DFT results

1. NbTiTe4 (P2/m): r2SCAN+rVV10 average Bader volume of Ti 10.9 Å³, average Bader volume of Nb 15.5 Å³, average Bader volume of Te 34.2 Å³
2. MgRbP (P4/nmm): r²SCAN density ρ 2.92 g/cm³, energy above the convex hull of competing phases -115 meV/atom, cohesive energy per atom 2.74 eV atom⁻¹
3. BaPd(010) on a Pd3Sn(100) substrate: r2SCAN+rVV10 work of separation 1.96 J m⁻², minimum interfacial distance 2.81 Å, contact potential difference V_CPD -2.80 eV
4. HfTi2N4 (Cmcm): r²SCAN total DOS at the Fermi energy calculated with SOC 0.06 per eV per atom, cohesion energy calculated with SO coupling 6.66 eV atom⁻¹
5. (100)-oriented ZnIr4Sc3 surface (P4/mmm), a half layer of Ir termination above Sc3Zn: r²SCAN E_surf 2.38 J m⁻²
6. FePd8Ga2 (C2/m): r²SCAN 3d-projected electron count per Fe site in the occupied bands 6.3, occupied Fe 3d band center relative to the Fermi level -3.93 eV, 4d-projected electron count per Pd site in the occupied bands 9.3, occupied Pd 4d band center relative to the Fermi level -2.86 eV, 4s-projected electron count per Ga site in the occupied bands 1.1, occupied Ga 4s band center relative to the Fermi level -7.17 eV
7. LaIrAsF (P4/nmm): r²SCAN total DOS at the Fermi energy calculated with SOC 0.14 per eV per atom
8. r-BN (R3m), O atom occupying a N lattice site (O_N), 1-in-32 replacement: HSE calculated maximum gap around the Fermi energy 5.045 eV, calculated energy of the lowest unoccupied state relative to the highest occupied state 0.000 eV [observed: undoped BN (3-layer polytype, R3m): optical gap 5.95 eV (8 K, micro-photoluminescence)]
9. Tb2PmRb3Te6 (C2/m): r2SCAN+rVV10 (remark: 4f levels left out) energy above the hull (EAH) 1 meV/atom, density ρ 5.50 g/cm³, spin-orbit-corrected formation energy per atom -1.647 eV atom⁻¹
10. TiSi2(111) (Fddd) on a HfN(100) substrate: r2SCAN+rVV10 work of separation 2.01 J m⁻², minimum interfacial distance 1.96 Å, contact potential difference V_CPD 2.45 eV
11. NiPtIr2Si4 (Amm2): PET-OMat-S (machine-learned potential) volume per atom 13.5 Å³/atom
12. scheelite ZrGeO4, temperature: 600: Boltzmann equation in r2SCAN avg. lattice thermal conductivity (LTC) at 600 K with the r2SCAN meta-GGA 6.72 W/m-K, smallest principal value of the lattice thermal conductivity tensor at 600 K from the Boltzmann transport equation with r²SCAN 5.03 W/m-K, max/min LTC anisotropy at 600 K (DFT-r2SCAN + BTE) 1.50, average phonon linewidth-to-frequency ratio at 600 K from the Boltzmann transport equation with r2SCAN 2.46 %, relative coherence contribution to the lattice thermal conductivity at 600 K (BTE, r2SCAN) 9.65 %
13. Al7P3AsSb3 (R3m), S atom occupying a P lattice site (S_P) (site 2 of 3), 1-in-9 replacement: r2SCAN+D3(BJ) (remark: doubtful: it includes the strain energy of another functional's geometry) energy of substitution 0.34 eV
14. AlCd2AgS4 (I-42m), Al monovacancy (V_Al), defect formation energy minimized over growth conditions: r2SCAN with HSE06 band edges (remark: further charges may be stable) formation energy in the +3 charge state with the Fermi level at the valence band maximum 0.97 eV, formation energy in the +2 charge state with the Fermi level at the valence band maximum 1.26 eV, formation energy in the +1 charge state with the Fermi level at the valence band maximum 1.77 eV, formation energy in the 0 charge state with the Fermi level at the valence band maximum 2.58 eV, formation energy in the -1 charge state with the Fermi level at the valence band maximum 3.80 eV, formation energy in the -2 charge state with the Fermi level at the valence band maximum 5.72 eV
15. AuRh8La3 (R-3m): r²SCAN La 5d PDOS at EF (states/eV/La atom) 0.30, La 4f PDOS at EF (states/eV/La atom) 0.049, Rh 4d PDOS at EF (states/eV/Rh atom) 0.78, Au 5d PDOS at EF (states/eV/Au atom) 0.12
16. MoTi (Amm2): GGA-PBEsol N(E) within ~0.2 eV of EF 1.149 states/eV per atom